First-principles data

With DFT-HSE06, we obtain for ReTeS in F-43m a computed direct band gap of 1.16 eV, a computed SOC-corrected band gap of 0.43 eV and a computed minimum vertical band gap in the presence of SOC of 0.85 eV.
Calculations on Ni5O8 in C2/m with GW (G₀W₀@r2SCAN) yield a computed direct band gap of 1.47 eV, a computed SOC-corrected band gap of 1.30 eV, a Z(VBM) of 0.62 and a quasiparticle weight at the conduction band minimum of 0.64.
With DFT-HSE06, we obtain for CuO7Rb4Si2 in P-1 a computed direct band gap of 3.83 eV.
With DFT-HSE06, we obtain for Rb2KBP2 in C2/c a computed direct band gap of 2.49 eV and a computed SOC-corrected band gap of 2.36 eV.
With DFT-HSE06, we obtain for BeCdGe2P4 in I-4 a computed direct band gap of 2.01 eV.
With DFT-HSE06, we obtain for In2Cr3F8 in P-1 a computed direct band gap of 2.79 eV.
Calculations on AlAs (single point on the r2SCAN geometry) with HISS yield a computed direct band gap of 3.34 eV. Experimentally, it has a smallest direct gap of 3.03 eV (zincblende, 300 K, excitonic gap, photoluminescence).
Calculations on Ca6HfO8 in Fm-3m with DFT-HSE06 yield a computed direct band gap of 5.85 eV, a computed SOC-corrected band gap of 5.79 eV and a computed minimum vertical band gap in the presence of SOC of 5.79 eV.
With DFT-HSE06, we obtain for Sr2HoSbO6 in P21/c (remark: 4f levels left out) a computed direct band gap of 5.79 eV, a computed SOC-corrected band gap of 5.71 eV and a computed minimum vertical band gap in the presence of SOC of 5.79 eV.
Calculations on yellow-phase CsI3Pb with r2SCAN0 yield a computed direct band gap of 4.19 eV.
With DFT-HSE06, we obtain for BaO6SiTe in P-31c a computed direct band gap of 5.49 eV, a computed SOC-corrected band gap of 5.33 eV and a computed minimum vertical band gap in the presence of SOC of 5.48 eV.
Calculations on BaAg2S2 in Pnma with DFT-HSE06 yield a computed direct band gap of 1.38 eV and a computed SOC-corrected band gap of 1.37 eV.
With DFT-HSE06, we obtain for PoSn in R3m a computed direct band gap of 0.22 eV and a computed SOC-corrected band gap of 0.00 eV.
Calculations on Cu4GeS4 in P2_1/c with DFT-HSE06 yield a computed direct band gap of 1.38 eV.
With DFT-HSE06, we obtain for N7Np2Th2 in Fd-3m a computed direct band gap of 1.80 eV.
Calculations on half-Heusler ScNiSb in F-43m with DFT-HSE06 yield a computed direct band gap of 1.56 eV, a ρ of 6.70 g/cm3 and a formation energy ΔE_cp relative to the most competing phases of -300 meV per atom.
With DFT-r2SCAN, we obtain for Cu2LuO2Se2Tm in P4mm (remark: 4f levels left out) a computed direct band gap of 1.61 eV.
Calculations on ClInS4Sb2 in C2/m (at the r2SCAN+rVV10 geometry) with G₀W₀@r2SCAN, plus r2SCAN's shift by spin-orbit coupling yield a computed direct band gap of 2.35 eV. Experiment gives ClInS4Sb2 (C2/m) a band gap of 1.8 eV (UV-vis diffuse reflectance).
Calculations on BSe3Tl3 in P2_1/m with DFT-HSE06 yield a computed direct band gap of 1.80 eV and a computed SOC-corrected band gap of 1.37 eV.
Calculations on F5InTl4 in I4 with DFT-r2SCAN yield a computed direct band gap of 1.91 eV and a computed SOC-corrected band gap of 1.15 eV.
Calculations on As3LiZn4 in R-3m with DFT-HSE06 yield a computed direct band gap of 0.95 eV and a computed SOC-corrected band gap of 0.61 eV.
Calculations on ClLuTe in Pmmn with DFT-HSE06 yield a computed direct band gap of 2.10 eV, a computed SOC-corrected band gap of 1.70 eV and a computed minimum vertical band gap in the presence of SOC of 2.01 eV.
Calculations on F6PuRb2 in P-3m1 with DFT-r2SCAN yield a computed direct band gap of 1.60 eV.
Calculations on K3MgNi2F9 in P-3m1 with DFT-HSE06 yield a computed direct band gap of 6.47 eV.